Q: What does HSE06 give for LaAuSnS [R-3m]?
A: The calculated band gap with spin-orbit coupling is 0.00 eV.

Task: estimate the r2SCAN+rVV10 result for Ta2CTe2 [R-3m].
Answer: interband ε2 (0.5 eV) 30, interband ε2 (0.75 eV) 24, interband ε2 (1 eV) 23, interband ε2 (1.25 eV) 19, interband ε2 (1.5 eV) 21 and interband ε2 (2 eV) 9.7

Task: estimate the r2SCAN result for TaMnRu6 [P4/mmm] (remark: doubtful).
Answer: net magnetic moment 0.1 μB per atom

Task: estimate the HSE06+SOC result for electrons in Na3GaF6 [P21/c].
Answer: Seebeck coefficient at 900 K (doping 1e+18 per cm³) -562 μV/K, Seebeck coefficient at 900 K (doping 1e+19 per cm³) -365 μV/K and Seebeck coefficient at 900 K (doping 1e+20 per cm³) -179 μV/K

Task: estimate the DD-RSH-CAM result for a V_O center in La2Ti2O5S2 [I4/mmm] (8g (0, 0.5, 0.09)) (remark: further charges may be stable; By its imaginary polar vibration the perfect crystal would distort at 0 K, and these numbers are for the undistorted form).
Answer: transition level above valence band (+2/+1) 1.78 eV and transition level below conduction band (+2/+1) 0.99 eV

Task: estimate the r2SCAN+rVV10 result for MgHgSe2 [C2/m].
Answer: calculated least direct gap 1.69 eV and calculated band gap with spin-orbit coupling 1.12 eV

Q: What does r2SCAN+U give for K3UNb2O9 [P-3m1]?
A: The mean Bader basin volume (K) is 16.5 Å³, the mean Bader basin volume (U) is 15.0 Å³, the mean Bader basin volume (Nb) is 9.0 Å³ and the mean Bader basin volume (O) is 13.8 Å³.

Task: estimate the HSE06 result for AcO(OH) [P21].
Answer: calculated band gap 5.0 eV

Q: What does SevenNet-0 (machine-learned potential) give for FeRh2In [R-3m] (remark: not the ground state)?
A: The volume is 15 Å³ per atom.

Q: What does HSE06+BSE give for Li5CuO4 [C2/m]?
A: The binding energy of the lowest direct exciton is 2.188 eV.

Q: What does r2SCAN+SOC give for molybdenite (MoS2) [P6_3/mmc] (remark: The undoped crystal's own electrons and holes change the coefficient by 10 μV/K or more up to 10¹⁸ per cm³ at 900 K, and the second set's often at heavier doping and lower temperature too. Those values hang on the gap, and on giving electrons and holes the same relaxation time. r2SCAN usually makes a gap too narrow. HSE06 gives these bands a gap of 1.42 eV)?
A: The undoped Seebeck coefficient (a, 600 K) is -194 μV/K, the undoped Seebeck coefficient (a, 900 K) is -90 μV/K and the undoped Seebeck coefficient (c, 600 K) is 413 μV/K.

Q: What does r2SCAN give for Sr2Ir [C2/m]?
A: The nearest neighbours (Ir–Ir) is 2.55 Å and the nearest neighbours (Sr–Ir) is 3.07 Å.

Q: What does r2SCAN give for CrAu8 [I4/mmm]?
A: The site moments (Cr) is 3.85 μB.

Q: What does r2SCAN+rVV10 give for amorphous Ge26Te31Se43 (at.%) (remark: a learned potential made the glass; its conductivities tend to be high)?
A: The Cahill-Pohl minimum thermal conductivity at 300 K is 0.24 W/(m K), the Cahill-Pohl minimum thermal conductivity at high temperature is 0.24 W/(m K), the longitudinal speed of sound is 2.16 km/s and the transverse speed of sound is 1.18 km/s.

Task: estimate the r2SCAN result for the Mössbauer signal from 193Ir nuclei in Sr2ScIr4Sn3 [P-4m2].
Answer: mean isomer shift against Ir metal 0.11 mm/s

Task: estimate the r2SCAN+rVV10 result for SnP2S6 [R3] (T = 600 K).
Answer: lattice thermal conductivity (a) 3.5 W/(m K), lattice thermal conductivity (b) 3.5 W/(m K) and lattice thermal conductivity (c) 0.75 W/(m K)

Q: What does r2SCAN give for Ni3AsSe [Pmc2_1]?
A: The field gradient Vzz (As) is 11.2 ×10²¹ V/m², the field gradient's asymmetry (As) is 0.29, the quadrupole coupling size (As) is 83.9 MHz, the highest NQR line (As) is 42.6 MHz, the field gradient Vzz (Se) is -4.79 ×10²¹ V/m² and the field gradient's asymmetry (Se) is 0.51.

As measured, SrBi2Ta2O9 (Cmc21) has a band gap of 3.94 eV (photoconductivity).
Task: estimate the GW (G0W0@r2SCAN) result for SrBi2Ta2O9 [I4/mmm].
Answer: calculated band gap 3.7 eV

In experiments on YAlO3 (P63/mmc), the volume is 12.34 Å³/atom (diffraction).
Q: What does r2SCAN give for orthorhombic YAlO3?
A: The volume is 10 Å³ per atom.

Q: What does r2SCAN shifted to the HSE06 gap give for Na2LiAlAs2 [Ibam]?
A: The refractive index at long wavelengths is 2.69, the electronic permittivity is 7.21, the refractive index at 589 nm is 3.04, the birefringence at long wavelengths is 0.111, the birefringence at 589 nm is 0.177 and the onset of direct absorption at 1 per μm is 2.32 eV.

Task: estimate the r2SCAN+rVV10 result for C12H7BrN2O2S [P-1].
Answer: elastic constant (C11) 19.2 GPa, elastic constant (C12) 9.3 GPa, elastic constant (C13) 8.0 GPa, elastic constant (C22) 23.1 GPa, elastic constant (C23) 9.5 GPa and elastic constant (C33) 23.6 GPa

Q: What does r2SCAN, against HSE06's band edges give for a Cl_i center in CaLaAl3O7 [P2_1]?
A: The defect's donor level, below the conduction-band bottom is 3.94 eV, the defect's deepest level, from the nearer band edge is 2.06 eV and the defect's acceptor level, above the valence-band top is 2.06 eV.

Q: What does r2SCAN give for CaZn2(OH)6·2H2O [P2_1/c]?
A: The strongest infrared line is 3160 cm-1, the strongest infrared line's intensity is 4203 km/mol, the total infrared intensity is 18521 km/mol and the highest polar longitudinal frequency is 3787 cm-1.

Task: estimate the r2SCAN result for CaIn2O4 [Fd-3m] (remark: without LO-TO splitting).
Answer: highest zone-center phonon frequency 598 cm⁻¹